DFT-PBEsol gives Nb$_{2}$In$_{7}$C (P-3m1) (wavelength: 633, thickness: 10) a minimum plasma frequency over polarization directions of 4.11 eV, a second-largest principal plasma energy ħω_p as a fraction of the largest of 1, an optical reflectance for 633 nm light of 83 %, a plasmonic quality factor −ε$_{1}$/ε$_{2}$ at 633 nm of 1.41, a CIELAB L* of 93 and a CIELAB a* of -1.
When V2B3 (Cmcm) is measured, the volume is 8.41 Å³/atom (diffraction) and the formation enthalpy is -345.18 kJ/mol (298 K). DFT (LDA) predicts that V$_{2}$B$_{3}$ (Cmcm) (compare: mixture) has a DFT-LDA atomic volume of 7.94 A^3/atom and a LDA formation energy of -0.863 eV atom⁻¹.
DFT-PBE predicts that Li$_{2}$BaGe (Pmmn) has a D$_{calc}$ of 3.67 g/cm^3, a decomposition energy (negative if stable) of -17 meV atom⁻¹, a cohesive energy per atom of 2.62 eV atom⁻¹ and an electronic density of states at the Fermi level N(E$_{F}$) of 0.116 per eV per atom.
In experiments on Ge2SSe (alloy, Pnma), the band gap is 1.28 eV (optical absorption). hybrid DFT (HSE06) predicts that Ge$_{2}$SSe (P2$_{1}$/m) has a computed VBM–CBM gap of 1.75 eV.